DFT results

According to PBEsol, Cu$_5$PdSn$_2$ (space group #139) has a coefficient of linear expansion at 300 K averaged over the three principal axes of 17.82 ppm/K, a Grüneisen parameter at 300 K of 2.613, a heat capacity at 300 K under constant pressure of 202.48 J/(mol K) and an entropy (298.15 K) of 313.12 J/(mol K). According to PET-OMAD-S (machine-learned potential), wurtzite BP (space group P63mc) has a coefficient of linear expansion at 300 K averaged over the three principal axes of 2.340 ppm/K, a Grüneisen parameter at 300 K of 0.528, a heat capacity at 300 K under constant pressure of 30.22 J/(mol K) and an entropy (298.15 K) of 21.68 J/(mol K). Measurements on BP (cubic, F-43m) find a heat capacity of 29.6 J/(mol K) and a standard entropy of 6.4 cal/(mol K) (298 K). Measurements on BP (zincblende, F-43m) find a linear thermal expansion coefficient of 3.65 10⁻⁶/K. At the PET-OMAD-S (machine-learned potential) level, Al$_8$PdPt$_3$ (space group #221) shows a coefficient of linear expansion at 300 K averaged over the three principal axes of 7.722 ppm/K, a Grüneisen parameter at 300 K of 1.369, a heat capacity at 300 K under constant pressure of 274.6 J/(mol K) and an entropy (298.15 K) of 342.5 J/(mol K). According to PET-OMAD-S (machine-learned potential), B2 PdAl (space group Pm-3m) has a coefficient of linear expansion at 300 K averaged over the three principal axes of 14.35 ppm/K, a Grüneisen parameter at 300 K of 2.421, a heat capacity at 300 K under constant pressure of 47.74 J/(mol K) and an entropy (298.15 K) of 65.24 J/(mol K). According to r2SCAN, rock-salt PY has a coefficient of linear expansion at 300 K averaged over the three principal axes of 8.798 ppm/K, a Grüneisen parameter at 300 K of 1.445, a heat capacity at 300 K under constant pressure of 46.08 J/(mol K) and an entropy (298.15 K) of 55.56 J/(mol K). According to PBEsol, CaO has a coefficient of linear expansion at 300 K averaged over the three principal axes of 11.82 ppm/K, a Grüneisen parameter at 300 K of 1.599, a heat capacity at 300 K under constant pressure of 42.88 J/(mol K) and an entropy (298.15 K) of 40.20 J/(mol K). Experiment gives it a linear thermal expansion coefficient of 14 10⁻⁶/K (ceramic, average), a Grüneisen parameter of 1.19 (lime, 298 K), a heat capacity of 42.2 J/(mol K) (300 K) and a standard entropy of 40 J/(mol K) (298.15 K). According to r2SCAN, MgBeO2 (space group Cm) has a coefficient of linear expansion at 300 K averaged over the three principal axes of 5.987 ppm/K, a Grüneisen parameter at 300 K of 0.907, a heat capacity at 300 K under constant pressure of 65.04 J/(mol K) and an entropy (298.15 K) of 47.24 J/(mol K). At the r2SCAN level, AlB$_2$ (space group #191) shows a coefficient of linear expansion at 300 K averaged over the three principal axes of 9.487 ppm/K, a Grüneisen parameter at 300 K of 1.734, a heat capacity at 300 K under constant pressure of 48.12 J/(mol K) and an entropy (298.15 K) of 35.22 J/(mol K). As measured, it has a heat capacity of 43.64 J/(mol K) (AlB2 type) and a standard entropy of 34.73 J/(mol K) (298.15 K). At the r2SCAN level, ilmenite-type MgO$_3$Si shows a coefficient of linear expansion at 300 K averaged over the three principal axes of 6.089 ppm/K, an in-plane (⊥ c) coefficient of linear thermal expansion at 300 K of 5.278 ppm/K, a linear thermal expansion coefficient parallel to the c axis at 300 K of 7.711 ppm/K, a Grüneisen parameter at 300 K of 1.315, a heat capacity at 300 K under constant pressure of 78.50 J/(mol K) and an entropy (298.15 K) of 51.95 J/(mol K). When MgO3Si (R-3) is measured, the linear thermal expansion coefficient is 8.13 10⁻⁶/K (298 to 876 K, X-ray cell volumes), the linear thermal expansion coefficient is 10 10⁻⁶/K (ilmenite, along c, 298 to 876 K), the heat capacity is 78 J/(mol K) (ilmenite, 300 K) and the standard entropy is 53.7 J/(mol K) (298.15 K, thermal relaxation calorimetry). When MgO3Si (orthorhombic) is measured, the Grüneisen parameter is 0.926 (298 K, from measured expansion, bulk modulus and heat capacity). At the r2SCAN level, fluorite-type NiSi$_2$ shows a coefficient of linear expansion at 300 K averaged over the three principal axes of 9.895 ppm/K, a Grüneisen parameter at 300 K of 1.732, a heat capacity at 300 K under constant pressure of 65.28 J/(mol K) and an entropy (298.15 K) of 62.67 J/(mol K). When it is measured, the linear thermal expansion coefficient is 12.06 10⁻⁶/K and the standard entropy is 65.3 J/(mol K) (298 K). At the r2SCAN level, Rb2HCl (space group P4/mmm) shows a coefficient of linear expansion at 300 K averaged over the three principal axes of 37.07 ppm/K, a Grüneisen parameter at 300 K of 1.463, a heat capacity at 300 K under constant pressure of 95.56 J/(mol K) and an entropy (298.15 K) of 165.28 J/(mol K). At the PBEsol level, zinc-blende BiGa (space group #216) shows a coefficient of linear expansion at 300 K averaged over the three principal axes of 6.021 ppm/K, a Grüneisen parameter at 300 K of 0.600, a heat capacity at 300 K under constant pressure of 48.62 J/(mol K) and an entropy (298.15 K) of 91.94 J/(mol K). At the r2SCAN level, rock-salt CZr (space group #225) shows a coefficient of linear expansion at 300 K averaged over the three principal axes of 5.664 ppm/K, a Grüneisen parameter at 300 K of 1.631, a heat capacity at 300 K under constant pressure of 38.18 J/(mol K) and an entropy (298.15 K) of 33.80 J/(mol K). Experimentally, it has a linear thermal expansion coefficient of 7 10⁻⁶/K (mean value), a heat capacity of 37.8 J/(mol K) (B1) and a standard entropy of 7.96 cal/(mol K) (single crystal, 298.15 K). At the PET-OMAD-S (machine-learned potential) level, B$_4$TiY (space group #47) shows a coefficient of linear expansion at 300 K averaged over the three principal axes of 5.167 ppm/K, a Grüneisen parameter at 300 K of 1.154, a heat capacity at 300 K under constant pressure of 99.00 J/(mol K) and an entropy (298.15 K) of 74.10 J/(mol K). According to PBEsol, BCu2GaSe4 (space group I-4) has a coefficient of linear expansion at 300 K averaged over the three principal axes of 8.379 ppm/K, a Grüneisen parameter at 300 K of 1.068, a heat capacity at 300 K under constant pressure of 180.96 J/(mol K) and an entropy (298.15 K) of 254.24 J/(mol K). According to LDA, rock-salt PbSe (space group Fm-3m) has a coefficient of linear expansion at 300 K averaged over the three principal axes of 16.35 ppm/K, a Grüneisen parameter at 300 K of 1.951, a heat capacity at 300 K under constant pressure of 50.46 J/(mol K) and an entropy (298.15 K) of 98.56 J/(mol K). When PbSe (Fm-3m) is measured, the linear thermal expansion coefficient is 19 10⁻⁶/K (rock-salt, 300 K), the Grüneisen parameter is 2 (powder, 298 K, thermodynamic), the heat capacity is 50.2 J/(mol K) (cubic, 298 K) and the standard entropy is 102.5 J/(mol K) (298 K). According to r2SCAN, chalcopyrite CuGaSe2 (space group I-42d) has a coefficient of linear expansion at 300 K averaged over the three principal axes of 8.821 ppm/K, a Grüneisen parameter at 300 K of 1.049, a heat capacity at 300 K under constant pressure of 95.24 J/(mol K) and an entropy (298.15 K) of 144.44 J/(mol K). In the lab, CuGaSe2 (I-42d) shows a linear thermal expansion coefficient of 13.1 10⁻⁶/K (chalcopyrite, along a, 300 to 670 K). At the PET-OMAD-S (machine-learned potential) level, GeHf (space group #225) shows a coefficient of linear expansion at 300 K averaged over the three principal axes of 8.186 ppm/K, a Grüneisen parameter at 300 K of 1.467, a heat capacity at 300 K under constant pressure of 47.74 J/(mol K) and an entropy (298.15 K) of 69.86 J/(mol K).